Simulation summary

crystal; space group; case; theory; remark; result; experimental value
TlTi₅Te₃; Cm, No. 8; -; GGA-PBEsol; -; "ρ 7.32 g/cm3; density of states at the Fermi level 0.87 per eV per atom"; -
PbThF₆; P-62c, No. 190; -; HSE; -; theoretical band gap 6.32 eV; -
WSSe; P-3m1, No. 164; two-dimensional (2D) nanosheet, thickness of 2 layers; LDA (VWN); doubtful: it includes the strain energy of another functional's geometry; energy of cleavage 0.22 J/m^2; -
YBi₂O₄Br; P4/mmm, No. 123; -; r²SCAN; -; enthalpy of formation -2.17 eV per atom; -
BaZn(CO₃)F₂; P6₃/m, No. 176; -; r²SCAN; -; "ρ 4.99 g/cm3; cohesive energy 5.25 eV per atom"; -
BaSmMn₂O₅; P4/nmm, No. 129; -; HSE; -; "ρ 6.61 g/cm3; energy relative to competing phases -33 meV atom⁻¹"; -
MoSeTe; R3m; -; PBE+D3(BJ); without LO-TO splitting; highest phonon wavenumber at q = 0 (without LO–TO splitting) 316 cm-1; -
MnCoPd₂(110) slab; Pmmm, No. 47; 4.4 Å thick; PET-OMat-S (machine-learned potential); -; E_surf 1.43 J/m^2; -
SrPb₂(PF₆)F₅; P1, No. 1; -; r²SCAN+rVV10; -; "ρ 5.73 g/cm3; cohesive energy 4.45 eV per atom"; -
ScAl3N4; Pm-3m; at 4 GPa; r²SCAN; -; static dielectric constant ε_0 31.4; Sc0.25Al0.75N (alloy, wurtzite, P63mc): static permittivity 22 (film, along c, 300 K, capacitance-voltage)
RbZnAs; P4/nmm, No. 129; -; r²SCAN+rVV10; -; magnetization M 0.00 Bohr magnetons per atom; -
Cs₂Se₃; Imm2, No. 44; -; r²SCAN+rVV10; -; enthalpy of formation -0.98 eV per atom; -
Mn₄Ni₃CuAs₄; P-43m, No. 215; -; r²SCAN; -; "ρ 6.96 g/cm3; cohesive energy 3.88 eV per atom; density of states at the Fermi level 0.20 per eV per atom"; -
AO-terminated BaZrO₃ in contact with SrIrO₃ at −1.5% strain; -; -; GGA-PBEsol; -; W_sep 3.40 J/m^2; -
aluminum phosphate; P-43n, No. 218; -; r²SCAN; -; magnetization M 0.00 Bohr magnetons per atom; -
ordered Ba₀.₅Sr₀.₅TiO₃; Pm, No. 6; -; TPSS; doubtful; harmonic mean of the directional hole effective masses 1.141 m_0; -